Simulation summary

trigonal TiBCl (P-3m1) was studied in PBEsol, where its volume equals 14.0 Å³/atom.

orthorhombic CaAg (Cmcm) was studied in PBEsol with the coupling to phonons, where its Sommerfeld coefficient γ equals 4.10 mJ/(mol K²).

Within PBEsol, tetragonal LiBeSb (P4/nmm) (remark: doubtful) is found to have a lowest optical phonon at the zone centre (negative if imaginary) of 15.97 cm⁻¹, a mean electronic relative permittivity of 11.81 and a long-wavelength refractive index (mean over directions) of 3.437.

Within LDA (VWN), monoclinic BaSr$_3$N$_2$Br$_2$ (Pm) is found to have a calculated band gap of 1.49 eV.

La2NiGaO6 (P21/c) (double counting: following, kelvin: 600) was studied in PBEsol+DMFT at 600 K, paramagnetic, where its gap of the paramagnet by DMFT equals 0.0 eV, its paramagnet's largest lasting local moment along one axis by DMFT equals 1.0 μB and its largest instantaneous local moment along one axis by DMFT equals 1.36 μB.

monoclinic EuSi(PO$_4$)$_2$ (C2/m) was studied in r2SCAN, where its density equals 4.38 g/cm³, its energy above competing phases equals 32 meV/atom and its cohesive energy equals 5.81 eV/atom.

Within PBEsol, LiCaCd (Imm2) (wavelength: 670, thickness: 10) is found to have a least plasma energy over polarisations of 3.70 eV, a ratio of the second-greatest to the greatest of the three principal plasma energies of 0.95, a reflectance at 670 nm of 81 %, a plasmonic quality −ε1/ε2 at 670 nm of 2.09, a lightness L* of 90 and a redness a* of -1.

orthorhombic Li$_5$Zn$_2$P$_3$ (Imm2) was studied in LAK, where its net magnetic moment equals 0.00 μB/atom.

Within r2SCAN, tetragonal Zr$_2$AuH$_2$ (I4/mmm) is found to have a volume of 13.5 Å³/atom.

Within r2SCAN, rock-salt ZrN (at 5 GPa) is found to have a density of states within about 0.2 eV of the Fermi level of 0.317 states/eV per atom, a mean Fermi velocity of 10.64 10⁵ m/s, a Drude plasma energy (mean over directions) of 9.039 eV and a resistivity times mean free path, ρλ (mean over directions) of 6.591 10⁻¹⁶ Ω m². Measurements on ZrN (Fm-3m) find a plasma energy of 8.08 eV (film, Drude-Lorentz fit to a published dielectric function).

Within r²SCAN+rVV10, β-Na$_2$S$_2$ is found to have a formation energy of -1.01 eV/atom. In the lab, it shows a formation enthalpy of -398 kJ/mol (powder, 298.15 K, experimental value quoted from the National Bureau of Standards tables).

orthorhombic GaOCl (Pca2$_1$) was studied in r²SCAN+D4, where its density equals 3.40 g/cm³ and its energy above competing phases equals 1 meV/atom.

hexagonal Co$_4$NiIr (P-6) was studied in r2SCAN, where its net magnetic moment equals 1.46 μB/atom.

Within r2SCAN, Ca2CoH6 (Fm-3m) is found to have a largest atomic moment of 0.50 μB, a magnetisation of 0.00 T, a size of the spin polarisation at Fermi level of 0.0 % and a lead of parallel spins over the best other order of -28 meV per magnetic atom.

ScSiB (I41md) was studied in PBEsol, where its rise of pressure for each kelvin at fixed volume and 300 K by PBEsol equals 3.44 MPa/K.

Within PBEsol, rock-salt BaTe (Fm-3m) (-1% biaxial strain in the (110) plane) is found to have a bulk modulus of 34 GPa. In the lab, unstrained BaTe (Fm-3m) shows a bulk modulus of 34.1 GPa (298 K, isothermal).